{"formula": "Co₂B", "sg": "I4/mcm, tetragonal", "xc": "AM05+SOC", "density of states within about 0.2 eV of the Fermi level [states/eV per atom]": 1.072, "largest spin moment on one atom [μB]": 0.983, "largest orbital moment on one atom, in size [μB]": 0.036, "observed": "ordered moment = 0.8 μB (tetragonal CuAl2-type, for Co)"}
{"formula": "Ir₂NiCu₂Al₅", "sg": "Cm, monoclinic", "case": "on the lattice of Co2NiCu2Al5", "xc": "HSE06", "density of states within about 0.2 eV of the Fermi level [states/eV per atom]": 0.285}
{"formula": "CaFe₂Si₂", "sg": "I4/mmm, tetragonal", "case": "+2% uniaxial strain along [100], other dimensions held", "xc": "TPSS", "density of states within about 0.2 eV of the Fermi level [states/eV per atom]": 0.722, "spin polarisation near the Fermi level [%]": -33.35, "largest spin moment on one atom [μB]": 1.677}
{"formula": "Ti₃Sn", "sg": "Pm3̄n, cubic", "xc": "r²SCAN", "density of states within about 0.2 eV of the Fermi level [states/eV per atom]": 1.589}
{"formula": "PbSiC₃", "sg": "R3̄m, rhombohedral", "xc": "SCAN", "density of states within about 0.2 eV of the Fermi level [states/eV per atom]": 0.103}
{"formula": "ordered BaIn₂.₅Al₁.₅", "sg": "P4̄m2, tetragonal", "xc": "PBEsol", "remark": "doubtful", "density of states within about 0.2 eV of the Fermi level [states/eV per atom]": 0.283}
{"formula": "HfZrIr6B", "sg": "F-43m", "case": "+1.5% biaxial strain in the (001) plane", "xc": "BEEF-vdW", "density of states within about 0.2 eV of the Fermi level [states/eV per atom]": 0.419}
{"formula": "RuPt₂Al₄", "sg": "R3̄m, rhombohedral", "xc": "LDA", "density of states within about 0.2 eV of the Fermi level [states/eV per atom]": 0.266}
{"formula": "Ti₂Fe₂Co₂AlGa", "sg": "P4̄m2, tetragonal", "xc": "LDA", "density of states within about 0.2 eV of the Fermi level [states/eV per atom]": 0.169}
{"formula": "Ta₄Ru₃", "sg": "P6/mmm, hexagonal", "xc": "r²SCAN", "density of states within about 0.2 eV of the Fermi level [states/eV per atom]": 1.356}
{"formula": "VSi", "sg": "Pnma, orthorhombic", "case": "on the lattice of TiSi", "xc": "PBEsol", "density of states within about 0.2 eV of the Fermi level [states/eV per atom]": 0.942}
{"formula": "SrCo₂O₃", "sg": "Cmmm, orthorhombic", "xc": "r²SCAN", "remark": "doubtful", "density of states within about 0.2 eV of the Fermi level [states/eV per atom]": 0.410, "largest spin moment on one atom [μB]": 1.238}